Simulation summary

With DFT-r2SCAN, we obtain for Sc2InGaN4 (space group C2/m) a volume of 11.2 Å³/atom.
With r2SCAN+rVV10, we obtain for rhombohedral ordered NiTe$_{0.5}$S$_{0.5}$ (space group R3m, No. 160) a volume of 16.1 Å³/atom.
With HSE06+D3(BJ), we obtain for alpha-V2O5 (space group Pmmn) a volume of 12.5 Å³/atom. Experimentally, it has a volume of 12.80 Å³/atom (292 K, diffraction).
Calculations on Al2SiO4(OH)2 (space group Pnma) with DFT-r2SCAN yield a volume of 8.1 Å³/atom.
With MACE-MPA-0 (machine-learned potential), we obtain for rhombohedral YPdCu$_4$ (space group R3m, No. 160) a volume of 15.6 Å³/atom.
Calculations on C6H16N2S4W (space group P-1) with r2SCAN+rVV10 yield a volume of 10.8 Å³/atom. In the lab, it shows a volume of 11.14 Å³/atom (293 K, diffraction).
Calculations on monoclinic NaSi (space group C2/c, No. 15) with DFT-r2SCAN yield a volume of 23.7 Å³/atom. In the lab, NaSi (C2/c) shows a volume of 24.23 Å³/atom (293 K, diffraction).
Calculations on MoPt4 (space group I4/m) (+1% biaxial strain in the (001) plane) with MEAM (force field) yield a volume of 15.0 Å³/atom.